Formula  Symmetry  Case  experimental value  Method  Electronic heat capacity coefficient γ [mJ/(mol K²)]
orthorhombic Ga1 V1  Cmcm  -  -  PBEsol+DMFT  3.786
Zr3NiGe2Si2  Pmm2  at 20 GPa  -  PBEsol+DMFT  7.080
Hf2Ti2C3  C2/m  -  -  PBEsol+DMFT  6.615
tetragonal niobium arsenide (NbAs)  I4₁md  -  Sommerfeld coefficient = 0.09 mJ/(mol K²) (below 7 K, by thermal relaxation calorimetry, on three single crystals together)  PBEsol+DMFT  0.300
orthorhombic Au1 Pd1  Pmmn  constrained to the AuCu lattice  -  PBEsol+DMFT  2.464
hexagonal vanadium disulfide (VS2)  P6̄m2  -  -  PBEsol+DMFT  11.709
La2Co2SnSi  P4mm  -  -  PBEsol+DMFT  48.666
hexagonal niobium diboride (NbB2)  P6₃/mmc  -  NbB2 (P6/mmm): Sommerfeld coefficient = 2.331 mJ/(mol K²)  PBEsol+DMFT  0.687